## zinc-blende MgS
r²SCAN results
volume: 22.7 Å^3/atom
expt.: MgS (Fm-3m): volume 17.61 Å³/atom (diffraction)

## B1 CZr, +3% axial strain in the [110] direction
GGA-PBEsol results
electrical resistivity at 300 K: 17.3 μΩ-cm
expt.: unstrained CZr (cubic (A1), Fm-3m): resistivity 42 μΩ cm

## SSb2Te2 [R3m, no. 160], freestanding sheet, 1 layer thick
PBE+D3(BJ) results
cleavage energy Ecl: 0.48 J m-2

## NaCl-type BaS, -2.4% (110) biaxial strain
GGA-PBEsol results
Hill-averaged shear modulus GH: 27.55 GPa
polycrystalline Young's modulus (Hill): 70.40 GPa
strain energy per atom: 11.17 meV atom⁻¹
mean in-plane stress (negative in compression): -2.283 GPa
Poisson's ratio (Voigt–Reuss–Hill average): 0.278

## BiNiSc [F-43m, no. 216], constrained to the YNiBi lattice
HSE results
net spin moment: 0.00 μ_B/atom

## AgBiO2 [R-3m, no. 166]
GGA-PBEsol results
remark: without LO-TO splitting
top zone-centre optical mode: 359 cm-1

## OTe3Zn4 [P-43m, no. 215]
r²SCAN results
remark: doubtful: it includes the strain energy of another functional's geometry
alloy formation enthalpy from the F-43m parent compounds ZnTe and ZnO: 212.3 meV atom⁻¹

## F5RbTe [Ima2, no. 46]
HSE results
calculated bandgap energy: 6.80 eV

## C1b AgAsMg
GGA-PBEsol results
bulk modulus B0: 75 GPa

## B2CoFePd2 [Fmm2, no. 42], constrained to the FeCoNi2B2 lattice
GGA-PBEsol results
calculated bandgap energy: 0.00 eV

## As2MgPd4 [P4_2/mnm, no. 136]
r²SCAN results
volumetric mass density: 8.49 g/cm³
E_coh: 3.85 eV per atom
N(EF): 0.25 per eV per atom

## Cr2O6Ta [P4_2/mnm, no. 136]
r2SCAN+U+rVV10 results
largest atomic magnetic moment: 2.15 μB
μ0M: 0.63 T
absolute value of the spin polarization at EF: 100 %
energy of the lowest non-ferromagnetic order relative to the ferromagnetic state: 36 meV per magnetic atom